Simulation summary

yttrium fluoroselenide in P-6m2 was studied in DFT-HSE06, where its computed band gap equals 2.30 eV.

Ruddlesden-Popper Eu2TiO4 was studied in DFT-PBE, where its largest atomic moment equals 6.49 μB, its magnetisation equals 1.71 T, its size of the spin polarisation at Fermi level equals 90 % and its lead of parallel spins over the best other order equals 8 meV per magnetic atom.

Within PBE, from the optical spectrum, HfTa3N6 in C2/m (wavelength: 633, thickness: 10) is found to have a plasma energy of the free electrons of 3.03 eV.

Within DFT-PBE, ordered RuGe0.75Si0.25 in R3 (-1.5% (0001) biaxial strain, out-of-plane dimension fixed) is found to have a mean distance to the nearest neighbour of 2.438 Å, a shortest distance from Si to its first shell of neighbours of 2.425 Å and a longest distance from Si to its first shell of neighbours of 2.440 Å.

beta-tin in I41/amd was studied in DFT-PBEsol, where its lowest optical phonon at the zone centre (negative if imaginary) equals 43.97 cm⁻¹, its resistivity from phonons at 300 K (in the basal plane) equals 8.586 μΩ cm, its resistivity from phonons at 300 K (along c) equals 13.83 μΩ cm, its electron-phonon coupling constant λ equals 0.776 and its electrons' mean free path at 300 K equals 9.145 nm. Measurements on it find a resistivity of 9.9 μΩ cm (tetragonal, single crystal, in the basal plane, 293 K), a resistivity of 13.3 μΩ cm (tetragonal, along c, 298 K) and an electron–phonon coupling constant of 0.72 (inversion of superconducting tunnelling spectra).

B2NAs in P-4m2 (9 GPa) was studied in GFN1-xTB (tight binding), where its volume equals 9.2 Å³ per atom.

Ba2SnTiO6 in Fm-3m was studied in DFT-r2SCAN, where its computed smallest direct gap equals 3.452 eV.

bismuth telluride in R-3m was studied in DFT (LDA), where its volume equals 33.2 Å³ per atom. In the lab, it shows a volume of 33.87 Å³/atom (diffraction).

BaZnO2 in P3121 was studied in at 0 K, r2SCAN, where its largest clamped Pockels coefficient r equals 4.14 pm/V, its clamped n³r in the best direction equals 31.4 pm/V and its largest clamped n³r over the permittivity along the field equals 2.38 pm/V.

Au3HgBi2 in R-3m was studied in DFT-r2SCAN, where its energy of formation equals 0.08 eV per atom.

LiTcGa2 in I4/mmm was studied in DFT-r2SCAN, where its density equals 7.52 g/cm³, its cohesive energy equals 3.64 eV/atom and its states at Fermi level equals 0.07 per eV per atom.

K2(NH3)H2 in Cm was studied in DFT-PBE, where its density equals 1.27 g/cm³ and its cohesive energy equals 2.55 eV/atom.

zirconium carbosulfide MAX phase was studied in DFT-r2SCAN, where its density equals 6.06 g/cm³, its energy above competing phases equals -55 meV/atom, its cohesive energy equals 7.04 eV/atom and its states at Fermi level equals 0.18 per eV per atom. In experiments on it, the density is 6.2 g/cm³ (theoretical density from lattice parameters).

Within r2SCAN+rVV10, Li2Mn(OH)6 in P-3 is found to have a largest atomic moment of 2.54 μB, a magnetisation of 0.00 T and a lead of parallel spins over the best other order of -2 meV per magnetic atom.

Within MACE-MPA-0 (machine-learned potential), β-brass (CuZn) in Pm-3m (+1% biaxial strain parallel to (111)) is found to have a lowest optical phonon at the zone centre (negative if imaginary) of 176.0 cm⁻¹.

spinel zinc rhodium oxide was studied in DFT-r2SCAN, where its volume equals 11.1 Å³ per atom. Experiment gives it a volume of 11.12 Å³/atom (diffraction).

Within DFT-r2SCAN, Na2Ni(SO4)F2 in C2/m (element: Na) is found to have a mean binding energy of the Na of 5.01 eV per atom, a mean voltage for removing all the Na of 5.01 V, a swelling with the Na, against the emptied crystal of 22.3 %, an energy above rivals with all the Na removed of 223 meV per atom and a specific energy as a cathode for Na of 1124 Wh/kg.

Within DFT-r2SCAN, BaSr2Cu6Al3 in P-3m1 is found to have a share of sunlight that a flat surface absorbs of 35 %, a plasmonic quality −ε1/ε2 at 555 nm of 1.06, a reflectance at 555 nm of 63 %, a transmittance of daylight through a film 10 nm thick of 50 %, a contrast of the reflectance between polarisations at 555 nm of 37 points and a ratio of the second-greatest to the greatest of the three principal plasma energies of 1.

Within revTPSS, CoIrNi2CuAl5 in Pm is found to have a computed band gap of 0.00 eV.

Within PBEsol+DMFT at 600 K with a fixed double counting, double perovskite Pr2CoRuO6 (double counting: fixed, kelvin: 600) (remark: 4f levels left out) is found to have a magnetic ions' share of the states at the poorer edge of the gap by DMFT, taken as 0 if there is no gap or a wide band sets it of 56 %.

Within PBEsol on HSE06 bands with spin–orbit coupling, Sc2GaN3 in Immm is found to have an electron mobility at 300 K (mean over directions) of 298.9 cm²/(V s) and a hole mobility at 300 K (mean over directions) of 132.3 cm²/(V s).

thorium oxytelluride in P4/nmm was studied in DFT-r2SCAN, where its shear modulus equals 29 GPa and its Young's modulus equals 68 GPa.

Within r2SCAN+U, CuMnCrO6 in P-1 is found to have an energy of formation of -1.44 eV per atom.

Within DFT-HSE06, Na3CuOTe in I4mm is found to have a computed least direct gap of 2.63 eV.